Simulation summary

Formula & Symmetry & measured & Functional & Superconducting temperature by isotropic Eliashberg theory [K] \\
\hline
Y$_{4}$AsS$_{3}$ & I4/mmm, no. 139 & - & isotropic Eliashberg theory in PBEsol & 0.7 \\
Li$_{2}$AgB & P-3m1, no. 164 & - & isotropic Eliashberg theory in PBEsol & 0.0 \\
CaYRh$_{4}$ & F-43m, no. 216 & - & isotropic Eliashberg theory in PBEsol & 0.4 \\
ε-NiIn & - & - & isotropic Eliashberg theory in PBEsol & 0.0 \\
ScMg$_{2}$Zr$_{2}$ & I4/mmm, no. 139 & - & isotropic Eliashberg theory in PBEsol & 0.9 \\
rock-salt SnP & - & superconducting temperature = 2.8 K & isotropic Eliashberg theory in PBEsol & 0.9 \\
NaPdAg & Imma & - & isotropic Eliashberg theory in PBEsol & 0.0 \\
Hf$_{2}$ZnH$_{2}$ & I4/mmm, no. 139 & - & isotropic Eliashberg theory in PBEsol & 0.0 \\
ZrAu$_{2}$Zn & P4/mmm, no. 123 & - & isotropic Eliashberg theory in PBEsol & 0.8 \\
AgO & P4$_{2}$/mmc, no. 131 & - & isotropic Eliashberg theory in PBEsol & 6.1 \\
TiCu$_{2}$Zn & Fm-3m, no. 225 & - & isotropic Eliashberg theory in PBEsol & 0.0 \\
YScCo4Si2B2 & P4/mmm & - & isotropic Eliashberg theory in PBEsol & 0.0 \\
Lu3S4 & I4/mmm & - & isotropic Eliashberg theory in PBEsol & 0.0 \\
D023-ZrGa3 & I4/mmm & - & isotropic Eliashberg theory in r2SCAN & 0.0 \\
AcPtSn & P-62m, no. 189 & - & isotropic Eliashberg theory in PBEsol & 0.0 \\
ThCr2Si2-type BaRh2As2 & I4/mmm & - & isotropic Eliashberg theory in PBEsol & 0.7 \\
BiNb2S4 & R-3m & - & isotropic Eliashberg theory in PBEsol & 2.0 \\
Sc$_{2}$Be$_{2}$P$_{3}$ & R-3m, no. 166 & - & isotropic Eliashberg theory in PBEsol & 0.0 \\
ZrBeSi & P63/mmc & - & isotropic Eliashberg theory in PBEsol & 0.0 \\
La6InAl & P4/mmm & - & isotropic Eliashberg theory in PBEsol & 10.6 \\
BaCu$_{2}$Ge$_{2}$ & I4/mmm, no. 139 & - & isotropic Eliashberg theory in PBEsol & 0.6 \\
La2CuSi3 & P-6m2 & - & isotropic Eliashberg theory in PBEsol & 1.0 \\
BaTl$_{2}$ & Imma, no. 74 & - & isotropic Eliashberg theory in PBEsol & 0.0 \\
Zr2ReTc3 & Cmcm & - & isotropic Eliashberg theory in r2SCAN & 10.6 \\
CaIrAl & Cmcm, no. 63 & - & isotropic Eliashberg theory in r2SCAN & 0.2 \\
CaIrSn$_{2}$ & Cmcm, no. 63 & - & isotropic Eliashberg theory in PBEsol & 0.0 \\
LuCu & Pm-3m, no. 221 & - & isotropic Eliashberg theory in PBEsol & 0.0 \\
Th2SnPo & R-3m & - & isotropic Eliashberg theory in PBEsol & 0.0 \\
rock-salt InSe & Fm-3m, no. 225 & - & isotropic Eliashberg theory in PBEsol & 8.1 \\
L21 ScCu$_{2}$In & - & - & isotropic Eliashberg theory in PBEsol & 0.0 \\
La2Th & P63mc & - & isotropic Eliashberg theory in PBEsol & 6.7 \\
LiRh6Si4 & P-6m2 & - & isotropic Eliashberg theory in PBEsol & 0.0 \\